Calculated properties

S1 Se1 Te2 W2 in P3m1, neutral tungsten-on-tellurium antisite (site 2 of 2), 24-atom cell by r²SCAN+rVV10 => calculated widest gap in the density of states around E_F 0.451 eV, calculated HOMO-LUMO energy gap ΔE_HL 0.000 eV
CaBi2Se4 in R-3m by HSE06 => calculated direct gap E_g^dir 1.31 eV, calculated band gap with SOC 0.56 eV, calculated lowest direct energy gap with spin–orbit effects 0.56 eV
Pd1 Si1 Sr1 in P2_13 by r²SCAN+DMFT at 600 K with a fixed double counting => magnetic-ion PDOS normalized to the total DOS at the poorer DMFT gap edge (0 when the gap is absent or determined by a wide band) 0.00 %
Al1 Ir1 Mg1 Zr1 in F-43m by WC => Hill shear modulus 63.14 GPa, Young's modulus E in the Hill approximation 165.9 GPa, stiffness matrix element C11 190.7 GPa, stiffness matrix element C12 127.6 GPa, stiffness matrix element C44 100.2 GPa
Al3InPAsSb2 in Amm2 by GGA-PBEsol => E_f -0.21 eV atom⁻¹
Cd1 Pb2 Se4 Sn1 in R3m, (11-20) slab, 4.2 Å film by GGA-PBEsol => E_vac − E_VBM 4.95 eV
Ag4 Te1 in I4/m by r²SCAN => elastic stiffness constant C16 0.0 GPa
Cu1 Fe1 Ge2 La2 in P-6m2 by PET-OMat-S (machine-learned potential) (remark: without LO-TO splitting) => highest-frequency Γ mode without LO–TO splitting 233 1/cm
Co1 F3 in C2/c by HSE06 => largest unsigned sphere-projected magnetic moment among cobalt sites 3.18 Bohr magnetons [lab value: Co1 F3 (rhombohedral VF3 type, R-3c): ordered moment 4.4 μB (for Co, neutron diffraction)]
Al2 As1 B2 P3 in P3m1, +1.5% shear strain between [0001] and [11-20] by GGA-PBEsol (remark: without LO-TO splitting) => highest-frequency Γ mode without LO–TO splitting 711 1/cm
Ba1 N2 in C2/c by r²SCAN => min. optical phonon freq. at Γ (imag. as negative) 87.77 1/cm
L12 Pt3In, +2.25% uniaxial strain along [111] by rev-vdW-DF2 => average volume per atom 16.5 Å^3/atom [lab value: unstrained Pt3In (Pm-3m): volume 15.86 Å³/atom (diffraction)]